Computed values

59.4SiO2-14.3La2O3-26.3MgO glass (mol%) by r2SCAN+rVV10 (remark: a learned potential made the glass) => lattice vibrational entropy at 300 K 2.08 k_B per atom, ZPE 85.8 meV per atom
CrMn3Na4Se8 in R-3m by r2SCAN meta-GGA => ΔE_hull 2 meV per atom, cohesive energy (E_coh) 3.39 eV atom⁻¹, electronic DOS g(E_F) 0.32 per eV per atom, bare linear specific-heat coefficient γ_b 12.3 mJ/(mol K²), D_calc 4.60 g/cc
Ba2Se6SnTi in Fm-3m by PBEsol+DMFT => coefficient of the T-linear term in the electronic heat capacity 7.02 mJ/(mol K²)
Pt2S3Se in C2/m by r2SCAN+rVV10 => vibrational contribution to the entropy at 50 K 14.4 J/(mol K), vibrational contribution to the entropy at 100 K 46.2 J/(mol K), vibrational contribution to the entropy at 200 K 112.2 J/(mol K), vibrational contribution to the entropy at 298 K 162.6 J/(mol K), vibrational contribution to the entropy at 600 K 260.4 J/(mol K), vibrational contribution to the entropy at 1000 K 336.0 J/(mol K)
N3Ta2Ti in Amm2 by PBEsol+DMFT => coefficient of the T-linear term in the electronic heat capacity 7.962 mJ/(mol K²)
Ag2Br8NaRu in P2/m by r2SCAN+rVV10 => ΔE_hull 10 meV per atom, cohesive energy (E_coh) 2.76 eV atom⁻¹, electronic DOS g(E_F) 0.47 per eV per atom, bare linear specific-heat coefficient γ_b 13.3 mJ/(mol K²), D_calc 5.05 g/cc
C12H22N2O2S2 in P-1 by r2SCAN+rVV10 => C_V at 50 K 80 J/(mol K), C_V at 100 K 148 J/(mol K), C_V at 200 K 244 J/(mol K), C_V at 298 K 336 J/(mol K), C_V at 600 K 572 J/(mol K), C_V at 1000 K 744 J/(mol K)
chalcopyrite MgN2Si in I-42d by DFT (PBEsol) => lowest optical-branch frequency at the BZ center (negative for an imaginary mode) 292.0 1/cm, mean linear thermal expansivity at 300 K 3.182 ×10⁻⁶ K⁻¹, average Grüneisen parameter at 300 K 0.704, Cp (300 K) 61.84 J/(mol K), entropy at 298.15 K 45.48 J/(mol K) [experiment: MgN2Si (Pna21): linear thermal expansion coefficient 3.82 10⁻⁶/K (polycrystal, 300 K), heat capacity 61.72 J/(mol K) (polycrystal, 300 K, adiabatic calorimetry)]
Cs3Te6TlU2 in C2/m by r2SCAN+rVV10 => ΔE_hull 0.0 meV per atom, cohesive energy (E_coh) 3.76 eV atom⁻¹, electronic DOS g(E_F) 0.19 per eV per atom, bare linear specific-heat coefficient γ_b 5.3 mJ/(mol K²), D_calc 6.19 g/cc, formation energy with SOC -1.106 eV atom⁻¹
C2HfZr3 in P-3m1 by r2SCAN, harmonic, at constant volume => constant-volume heat capacity at 298 K (r2SCAN, harmonic approximation) 123.6 J/(mol K)
N2PoU2 in I4/mmm by r2SCAN meta-GGA => ΔE_hull 0.0 meV per atom, cohesive energy (E_coh) 6.10 eV atom⁻¹, electronic DOS g(E_F) 0.68 per eV per atom, bare linear specific-heat coefficient γ_b 8.05 mJ/(mol K²), D_calc 11.72 g/cc, formation energy with SOC -1.571 eV atom⁻¹
64Ta2O5-36La2O3 glass (mol%) by r2SCAN+rVV10 (remark: a learned potential made the glass) => lattice vibrational entropy at 300 K 2.71 k_B per atom, ZPE 65.6 meV per atom
GaGeRu2 in P4/mmm by r2SCAN meta-GGA => ΔE_hull 8 meV per atom, cohesive energy (E_coh) 5.12 eV atom⁻¹, electronic DOS g(E_F) 0.47 per eV per atom, bare linear specific-heat coefficient γ_b 4.40 mJ/(mol K²), D_calc 10.6 g/cc
GaLa2O6Sc in P2_1/c by r2SCAN meta-GGA => C_V at 50 K 32 J/(mol K), C_V at 100 K 87 J/(mol K), C_V at 200 K 165 J/(mol K), C_V at 298 K 202 J/(mol K), C_V at 600 K 235 J/(mol K), C_V at 1000 K 244 J/(mol K)
AuBiPt in F-43m by r2SCAN meta-GGA => ΔE_hull 96 meV per atom, cohesive energy (E_coh) 3.88 eV atom⁻¹, electronic DOS g(E_F) 0.38 per eV per atom, bare linear specific-heat coefficient γ_b 2.67 mJ/(mol K²), D_calc 14.72 g/cc, formation energy with SOC 0.014 eV atom⁻¹
Na5Pr4Ge4O16F in I-4 by r2SCAN meta-GGA => C_V at 50 K 120 J/(mol K), C_V at 100 K 306 J/(mol K), C_V at 200 K 504 J/(mol K), C_V at 298 K 597 J/(mol K), C_V at 600 K 699 J/(mol K), C_V at 1000 K 729 J/(mol K)